Computed values

Task: estimate the SevenNet-l3i5 (machine-learned potential) result for Zr2Ti2Fe2As3 (space group Ima2).
Answer: energy per atom referenced to the Amm2 atomic arrangement 40.35 meV atom⁻¹

Q: What does PBEsol give for CoPd5 (space group #189) ((10-10) in-plane biaxial strain of +2.25%, no out-of-plane cell relaxation)?
A: The minimum optical phonon frequency ω_min at the Γ point (imaginary modes negative) is 91.56 cm^-1.

Q: What does r2SCAN give for Hf on CdSe(10-10)?
A: The interface energy E_int is -0.70 J/m2.

Task: estimate the r²SCAN+U result for YFeIrO6 (space group #163).
Answer: principal EFG component Vzz at the Y site 6.12 ×10²¹ V/m², EFG asymmetry (Y) 0.00, principal EFG component Vzz at the Fe site 1.80 ×10²¹ V/m², EFG asymmetry (Fe) 0.00, principal EFG component Vzz at the O site 9.16 ×10²¹ V/m² and EFG asymmetry (O) 0.45

Q: What does PET-OMat (a learned potential that was trained on PBE), at its own relaxed structure and not DFT's give for Th2S3 (space group Pnma)?
A: The volume is 23.3 Å3/atom.
Measurements on it find a volume of 23.61 Å³/atom (diffraction).

Q: What does r2SCAN give for NdCoGe3(001) surface (space group #107) (Nd-terminated, with Ge beneath and, on the other side, Co-terminated, with 2 Ge beneath)?
A: The averaged surface energy E_surf is 1.48 J/m2 and the tensile surface stress averaged over both faces and all in-plane directions is 0.0 N/m.

Q: What does r2SCAN give for Mn2FeCo2IrAl2 (space group #115)?
A: The L* value is 76, the CIELAB a* is 3, the CIE 1976 b* coordinate is 1 and the C* value in CIELAB color space is 3.

Q: What does r2SCAN give for AgHf(BO3)2 (space group #15)?
A: The AFM–PM transition temperature TN is 27 K, the mean-field ordering temperature is 90 K, the Curie–Weiss temperature is -85 K, the magnon bandwidth is 48 meV, the maximum magnon velocity is 21 km/s and the slowest magnon speed is 5.6 km/s.

Q: What does HSE06 give for CsRbAu2H6 (space group I-4m2)?
A: The theoretical electronic band gap is 3.51 eV.

Task: estimate the r2SCAN result for KCuSe4 (space group #198).
Answer: bulk modulus K 12 GPa

Task: estimate the r2SCAN result for AgPd(BF4)F2 (space group #1).
Answer: frequency of the strongest Raman-active phonon 563 cm^-1, percent area of the most intense Raman band 27, Raman efficiency of the strongest peak 1700 ×10⁻⁹ per cm per sr, summed Raman efficiency ΣS_i (all peaks) 6400 ×10⁻⁹ per cm per sr and directionally averaged high-frequency permittivity 2.93

Q: What does r²SCAN+U give for ScCrTeO6 (space group #163) (remark: without LO-TO splitting)?
A: The top zone-centre optical mode is 750 cm^-1.

Task: estimate the r²SCAN+rVV10 result for BaYCuTe3 (space group P21/m).
Answer: modulus of rigidity (G) 21.3 GPa, modulus of elasticity in tension 54.2 GPa, negative ratio of transverse to axial strain 0.27, ρ 5.76 g cm⁻³, bulk modulus 38.7 GPa and Ranganathan–Ostoja-Starzewski anisotropy index 0.64

Q: What does HSE06 give for a N atom occupying an O lattice site (NO) in K3NaTh2O6 (space group #15) (crystallographic site 8f, atomic coordinates (0.15, 0.27, 0.65))?
A: The (0/+) defect level above the top of the valence band is 1.18 eV, the (0/+) defect level below the bottom of the conduction band is 4.08 eV, the (-/0) defect level above the top of the valence band is 2.53 eV and the (-/0) defect level below the bottom of the conduction band is 2.73 eV.

Q: What does r2SCAN give for monoclinic Cu2SiS3 (space group #9)?
A: The vib. free energy (50 K) is 44 meV atom⁻¹, the vib. free energy (100 K) is 41 meV atom⁻¹, the vib. free energy (200 K) is 26 meV atom⁻¹, the vib. free energy (298 K) is 2 meV atom⁻¹, the vib. free energy (600 K) is -113 meV atom⁻¹ and the vib. free energy (1000 K) is -324 meV atom⁻¹.

Task: estimate the r2SCAN result for La2Ni2In3 (space group C2/m).
Answer: bulk modulus K 74 GPa